C20H18CoN6O10 (P-1, No. 2) | r²SCAN+rVV10 | effective valence band density of states (300 K) 6.6e+20 per cm³ | separation of the two highest valence bands in the VBM spin channel 0.00 eV | energy separation between the spin-up and spin-down valence-band maxima 0.55 eV
SrF2(110)/InGaAs2(100) [zincblende (110)] | r²SCAN+rVV10 | work of separation W_sep 0.687 J m⁻² | shortest interatomic distance across the interface 2.27 Å | interface dipole potential -1.93 eV
BaCu2GeS4 (P3121, No. 152), (10-10) surface, S termination above S and BaCu, from the bulk band edges | r2SCAN | surface ionization energy 4.61 eV
AlCuSSe (I212121, No. 24), (0 1 1) surface, Cu termination above S, from the bulk band edges | r2SCAN | surface ionization energy 5.35 eV
CdI2-type titanium dichloride, absolute temperature 300 K | r²SCAN+U+rVV10 | frequency below which phonons contribute 50% of κL in 100 nm grains 75 1/cm | frequency below which phonons contribute 90% of κL in 100 nm grains 128 1/cm
plutonium platinum hydride (PuPtH6) (R-3m, No. 166) | r2SCAN | ρλ figure of merit along the worst transport axis 53.4 ×10⁻¹⁶ Ω m²
Al2C3N6 (R-3c, No. 167), interstitial N (N_i) | r²SCAN with HSE06 band edges | free-to-bound emission linewidth at room temperature (hole capture in charge state -1) 0.78 eV
strontium rhodium tantalum oxide (Sr4RhTaO8) (Cmmm, No. 65), (1 1 0) surface, half a layer of Rh termination above Sr | r2SCAN | out-of-plane displacement of outer rhodium atoms (positive away from the slab centre) -0.42 Å
tungsten diselenide (WSe2) (P-6m2, No. 187) | r²SCAN+rVV10 | electron effective mass in the ab plane 0.64 m0 | electron mass parallel to the c-axis 0.60 m0
dicobalt boride (Co2B) (I4/mcm, No. 140) | AM05+SOC | net spin moment 0.64 μ_B/atom [experimental value: net moment 0.54 μB/atom (at a low temperature, by magnetometry, on a single crystal)]
calcium iridium oxide (CaIr2O6) (P-31m, No. 162) | r2SCAN (remark: without LO-TO splitting) | highest phonon wavenumber at q = 0 (without LO–TO splitting) 683 1/cm
FeO7P2 (P21/c, No. 14) | r²SCAN+U | μ0M 0.50 T | spin polarization at EF -100 %
cobalt gold sulfide (CoAuS2) (R-3m, No. 166) | r²SCAN + SOC (remark: The undoped crystal's own electrons and holes change the coefficient by 10 μV/K or more up to 10¹⁹ per cm³ at 600 K and up to 10²⁰ at 900 K, and the second set's often at heavier doping and lower temperature too. Those values, of which some even have their sign reversed, hang on the gap, and on giving electrons and holes the same relaxation time. r2SCAN usually makes a gap too narrow. HSE06 gives these bands a gap of 1.19 eV) | thermopower S (undoped, T = 300 K) -301 μV K⁻¹ | thermopower S (undoped, T = 600 K) -213 μV K⁻¹ | thermopower S (undoped, T = 900 K) -176 μV K⁻¹
W7Mo intermetallic (Im-3m, No. 229) | r2SCAN | CIELAB lightness 79 | a* coordinate in CIELAB color space -2 | CIE b* 3 | chroma (C*ab) 3
Cr4GaAl intermetallic (Cmmm, No. 65) | r2SCAN | Cr-3d N(EF) per eV per Cr atom 0.24 | Ga-4s N(EF) per eV per Ga atom 0.008 | Ga-4p N(EF) per eV per Ga atom 0.015 | Al-3p N(EF) per eV per Al atom 0.015
titanium indium nitride (Ti6In2N) (P-3m1, No. 164), (10-10) surface, slab thickness = 20.4 Å | LDA | near-Fermi-level density of states (DOS, window half-width ≈ 0.2 eV) 1.379 states/eV per atom
ZnGa2GeN4 (I-42m), electrons | r²SCAN + SOC | S (900 K, doping 1e+18 cm⁻³) -423 μV K⁻¹ | S (900 K, doping 1e+19 cm⁻³) -232 μV K⁻¹ | S (900 K, doping 1e+20 cm⁻³) -85 μV K⁻¹
Zr2AuAl2 (P4/mbm) | HISS+SOC | near-Fermi-level density of states (DOS, window half-width ≈ 0.2 eV) 0.209 states/eV per atom
W2Cr3Mo intermetallic (Amm2, No. 38) | HSE06 | volume per atom 13.5 Å3/atom
W2Ir9Pt intermetallic (P4/mmm, No. 123) | r2SCAN | interband contribution to ε2 at 0.5 eV 110 | interband contribution to ε2 at 0.75 eV 67 | interband contribution to ε2 at 1 eV 66 | interband contribution to ε2 at 1.25 eV 61 | interband contribution to ε2 at 1.5 eV 55 | interband contribution to ε2 at 2 eV 47
SrPtZn intermetallic (Pnma, No. 62) | r2SCAN | calculated band gap 0.00 eV
MgBeTe2 (I-42d), (102) surface | RPBE | Ead of H using RPBE 1.17 eV
CoMoO6Te (P21212, No. 18), neutral Mo vacancy defect (v_Mo), under molybdenum-rich conditions | r²SCAN+U+rVV10 | E_f 9.34 eV
AsLa3S6 (Cmc21, No. 36) | HSE06 | calculated band gap 2.63 eV